Simulation summary

Crystal	Symmetry	System	Functional	Remark	Result	experimental value
orthorhombic magnesium metaborate	Pbcn	-	diffusion Monte Carlo on cohesion (with LDA's fixed nodes)	-	diffusion Monte Carlo cohesive energy 6.29 eV/atom	-
rhombohedral CsGa7	R-3m	-	HSE06 + spin-orbit coupling	-	thermopower of the undoped material at 300 K assuming DOS-proportional scattering 52 μV/K; thermopower of the undoped material at 600 K assuming DOS-proportional scattering 101 μV/K; thermopower of the undoped material at 900 K assuming DOS-proportional scattering 107 μV/K	-
monoclinic LaAu4In5	C2/m	-	DFT (r2SCAN)	-	La 5d projected DOS at the Fermi level (states/eV per La atom) 0.64; La 4f projected DOS at the Fermi level (states/eV per La atom) 0.12; Au 5d projected DOS at the Fermi level (states/eV per Au atom) 0.078; In 5s projected DOS at the Fermi level (states/eV per In atom) 0.086; In 5p projected DOS at the Fermi level (states/eV per In atom) 0.48	-
VMoN2	P63/mmc	-	DFT (r2SCAN)	metallic, and in good metals electrons carry most of the heat	Pugh's ratio B/G 1.38; vl 8.75 km s⁻¹; shear-wave speed cs 5.32 km s⁻¹; vm 5.87 km s⁻¹; Debye temperature 826 K; minimum lattice thermal conductivity κ_min 2.4 W/mK	-
monoclinic Bi2W3O10(TeO3)2	C2/c	-	DFT (r2SCAN)	-	effective electron mass at 8° to the a* axis 4.1 m0; me*[010] 5.2 m0; electron m* at 8° relative to the c axis 5.3 m0	-
tetragonal ScZr2Zn	I-4m2	-	PET-OMAD-S (machine-learned potential)	-	lowest optical-branch frequency at the BZ center (negative for an imaginary mode) 108.1 cm⁻¹	-
orthorhombic SrN6(011) on a cubic BaSnO3(110) substrate	-	-	r2SCAN+rVV10 with HSE06 band edges	-	valence band offset of the film with respect to the substrate 0.279 eV; conduction band offset of the film with respect to the substrate 2.61 eV	-
Cs3KSnO4	Cc	-	DFT (r2SCAN)	-	E_f -1.64 eV/atom	-
orthorhombic Zr3MoN6	Cmc21	-	hybrid DFT (HSE06)	-	calculated minimum direct band gap 2.74 eV; calculated band gap with SOC 2.45 eV	-
rhombohedral NiCo3Te8	R-3m	-	r2SCAN+rVV10	-	number of electrons in occupied 3d states per Ni atom 8.8; occupied Ni 3d band center relative to the Fermi level -2.52 eV; number of electrons in occupied 3d states per Co atom 8.0; occupied Co 3d band center relative to the Fermi level -1.69 eV; number of electrons in occupied 5s states per Te atom 1.9; occupied Te 5s band center relative to the Fermi level -11.51 eV	-
orthorhombic Cs3NpSe4	Cmmm	-	r2SCAN+rVV10	-	hole effective mass along the b axis 0.85 m0; mh* along c 1.4 m0; m*h,a 1.9 m0	-
rhombohedral Sr2PtLi	R3m	-	hybrid DFT (HSE06)	-	N(E) within ~0.2 eV of EF 0.562 states/eV per atom	-
orthorhombic Cu2HgSiSe4	Pmn21	neutral V_Cu, Cu-rich	DFT (r2SCAN)	-	E_f 0.08 eV	-
PdGeSe3	C2/m	at 300 K	r2SCAN+rVV10	-	median speed of heat-carrying phonons along the lowest-κ direction 0.76 km s⁻¹; median τph (heat carriers, lowest-κ direction) 27 ps	-
rhombohedral Bi6TeO12	R-3	-	DFT (r2SCAN)	-	strongest infrared line wavenumber 239 cm⁻¹; infrared intensity IIR of the strongest IR-active phonon 3360 km/mol; ΣI_IR 19515 km/mol; ωLO,max 682 cm⁻¹	-
V3Cr2Ru	P4/mmm	-	DFT (r2SCAN)	-	Curie point 1050 K; MFA critical temperature Tc 1650 K; Curie–Weiss temperature -3260 K; magnon band width 847 meV	-
orthorhombic carbon dioxide	Pbcn	-	DFT-LDA	-	volume per atom 12.5 A^3/atom	CO2 (Pa-3): volume = 14.82 Å³/atom (150 K, diffraction)
tetragonal Sc3In2Al	P4/mmm	Cd_In, 1 in every 8 substituted	rev-vdW-DF2	doubtful: it includes the strain energy of another functional's geometry	substitutional energy 0.26 eV	-
monoclinic Sr2ScSbO6	P21/c	-	r2SCAN, without spin-orbit coupling, over all directions	-	average electron effective mass 0.66 m0	-
Sc2Ir3Sn2	R3m	-	DFT (r2SCAN)	-	DOS at the Fermi level (SOC included) 0.33 per eV per atom	-
trigonal La3MgAl2	P-3m1	-	DFT (r2SCAN)	-	intraband plasma frequency 1.97 eV; root mean square (RMS) electron velocity on the Fermi surface 2.68 ×10⁵ m/s; λ × ρ0 38.5 ×10⁻¹⁶ Ω m²; lowest plasma frequency ωp 1.79 eV; max. plasma freq. 2.05 eV; ρ0λ along the best axis 37.5 ×10⁻¹⁶ Ω m²	-
In0.25Al0.75As/In0.375Ga0.625As0.75Sb0.25 on InP(001)	-	-	HSE06 + spin-orbit coupling	-	conduction band offset of the second layer with respect to the first layer -0.679 eV; valence band offset of the first layer with respect to the second layer -0.623 eV; calculated band gap Eg of the first layer 1.753 eV; calculated band gap Eg of the second layer 0.451 eV	-
cubic YGaH6	Fm-3m	-	DFT (PBEsol)	-	E_f 0.04 eV/atom	-
Ti2GaGe3	Amm2	(010) surface, 10.9 Å film	r2SCAN+SOC	-	work function Φ 4.63 eV	-